Simulation summary

Compound & Symmetry & System & Method & Result & lab value \\
\hline
sodium barium antimonide NaBaSb & P$\bar{6}$2m & - & r²SCAN, harmonic & upper-to-lower edge frequency ratio of the lowest phonon band gap (r2SCAN, 1 if no gap) 1; E$_{ZPE}$ (r2SCAN) 18.7 meV per atom; harmonic vibrational entropy at 298 K from r2SCAN 135.9 J/(mol K) & - \\
copper tantalum telluride (Cu3TaTe4) & P$\bar{4}$3m & - & PET-OMAD-S (machine-learned potential) & minimum optical phonon frequency ω$_{min}$ at the Γ point (imaginary modes negative) 52.89 1/cm; average linear thermal expansion coefficient at 300 K 12.97 ppm/K; macroscopic Grüneisen parameter at 300 K 0.810; constant-pressure heat capacity at 300 K 193.84 J/(mol K); entropy at 298.15 K 327.04 J/(mol K) & - \\
calcium iodide (CaI2) & Pnnm & - & PBEsol & minimum optical phonon frequency ω$_{min}$ at the Γ point (imaginary modes negative) 32.65 1/cm; constant-pressure heat capacity at 300 K 75.03 J/(mol K); entropy at 298.15 K 152.13 J/(mol K) & CaI2 (P-3m1): heat capacity 77.16 J/(mol K) (single crystal, 298 K), standard entropy 34 cal/(mol K) (298 K) \\
AuAlGeSe$_{4}$ & Pc & element: Au & a learned potential, harmonic, on a structure that the potential relaxed and DFT didn't & MLIP ratio of the top to the bottom of the first phonon gap (1 if gapless) 1.21; MLIP zero-point energy E$_{ZPE}$ 31.8 meV per atom; vibrational entropy at 298 K by a learned potential 262.5 J/(mol K); Au phonon band center (MLIP) 50 1/cm; one-dimensional root-mean-square displacement of gold at 298 K (MLIP) 0.219 Å & - \\
L12 ScRh$_{3}$ & - & - & PET-OMAD-S (machine-learned potential) & average linear thermal expansion coefficient at 300 K 9.844 ppm/K; macroscopic Grüneisen parameter at 300 K 2.070; constant-pressure heat capacity at 300 K 96.00 J/(mol K); entropy at 298.15 K 131.24 J/(mol K) & - \\
cubic zirconium trialuminide (ZrAl3) & - & - & PBE & minimum optical phonon frequency ω$_{min}$ at the Γ point (imaginary modes negative) 206.0 1/cm; average linear thermal expansion coefficient at 300 K 12.03 ppm/K; macroscopic Grüneisen parameter at 300 K 1.700; constant-pressure heat capacity at 300 K 92.92 J/(mol K); entropy at 298.15 K 103.20 J/(mol K) & ZrAl3 (tetragonal, I4/mmm): linear thermal expansion coefficient 12.1 10⁻⁶/K \\
NaMg4AlP4 & C2/m & - & a learned potential, harmonic, at constant volume, on a structure that the potential relaxed and DFT didn't & MLIP harmonic C$_{V}$(298 K) 220 J/(mol K) & - \\
lithium niobium boride LiNbB$_{4}$ & P6/mmm & - & PBEsol, quasi-harmonic to first order, at constant pressure & isobaric heat capacity C$_{p}$ at 300 K (PBEsol) 95.4 J/(mol K) & - \\
TiHfCN & P4/mmm & - & PBEsol & minimum optical phonon frequency ω$_{min}$ at the Γ point (imaginary modes negative) 226.5 1/cm; average linear thermal expansion coefficient at 300 K 6.098 ppm/K; linear thermal expansivity normal to the c-axis at 300 K 5.949 ppm/K; linear thermal expansivity along c at 300 K 6.397 ppm/K; macroscopic Grüneisen parameter at 300 K 1.745; constant-pressure heat capacity at 300 K 75.64 J/(mol K) & - \\
calcium fluoride (CaF2) & Fm$\bar{3}$m & - & LDA & minimum optical phonon frequency ω$_{min}$ at the Γ point (imaginary modes negative) 278.9 1/cm; average linear thermal expansion coefficient at 300 K 15.85 ppm/K; macroscopic Grüneisen parameter at 300 K 1.707; constant-pressure heat capacity at 300 K 66.15 J/(mol K); entropy at 298.15 K 64.92 J/(mol K) & linear thermal expansion coefficient 18.9 10⁻⁶/K (Kodak Irtran 3), Grüneisen parameter 1.833 (fluorite, 298 K, pulse ultrasonic), heat capacity 16 cal/(mol K) (273 to 303 K, average over range), standard entropy 68.87 J/(mol K) (fluorite, 298 K) \\
rock salt potassium fluoride (KF) & - & - & LDA & average linear thermal expansion coefficient at 300 K 25.68 ppm/K; macroscopic Grüneisen parameter at 300 K 1.509; constant-pressure heat capacity at 300 K 48.28 J/(mol K); entropy at 298.15 K 62.16 J/(mol K) & linear thermal expansion coefficient 30 10⁻⁶/K, Grüneisen parameter 1.5, heat capacity 49 J/(mol K) (300 K), standard entropy 66.57 J/(mol K) (298 K) \\
lutetium nickel carbide LuNiC$_{2}$ & Amm2 & - & a learned potential, quasi-harmonic to first order, at constant pressure, on a structure that the potential relaxed and DFT didn't & molar heat capacity C$_{p}$ at 300 K using a machine-learning force field 75.2 J/(mol K) & - \\
barium silver sulfide BaAg$_{2}$S$_{2}$ & P$\bar{3}$m1 & element: Ba & r²SCAN+rVV10, harmonic & upper-to-lower edge frequency ratio of the lowest phonon band gap (r2SCAN, 1 if no gap) 1.34; E$_{ZPE}$ (r2SCAN) 24.0 meV per atom; harmonic vibrational entropy at 298 K from r2SCAN 211.0 J/(mol K); harmonic vibrational heat capacity at 298 K calculated with r2SCAN 119.5 J/(mol K); Ba phonon band center from r2SCAN 96 1/cm; RMS displacement of Ba along one axis at 298 K (r2SCAN+rVV10) 0.100 Å & - \\
sodium thallium oxide NaTlO$_{2}$ & R$\bar{3}$m & - & PBEsol & minimum optical phonon frequency ω$_{min}$ at the Γ point (imaginary modes negative) 133.7 1/cm; average linear thermal expansion coefficient at 300 K 17.34 ppm/K; linear thermal expansivity normal to the c-axis at 300 K 13.10 ppm/K; linear thermal expansivity along c at 300 K 25.84 ppm/K; macroscopic Grüneisen parameter at 300 K 1.568; constant-pressure heat capacity at 300 K 90.00 J/(mol K) & - \\
scandium cobalt hydride ScCoH$_{6}$ & C2/c & - & PBEsol, harmonic & ratio of upper to lower edge frequency of the lowest phonon band gap (PBEsol, 1 if no gap) 1.11; E$_{ZPE}$ from PBEsol phonons 164.5 meV per atom; PBEsol vibrational entropy S$_{vib}$ at 298 K 84.0 J/(mol K); PBEsol harmonic phonon heat capacity C$_{V}$ at 298 K 87.2 J/(mol K) & - \\
HfGe & Fm-3m & element: Ge & PBEsol, harmonic, at constant volume & PBEsol harmonic phonon heat capacity C$_{V}$ at 298 K 47.2 J/(mol K) & - \\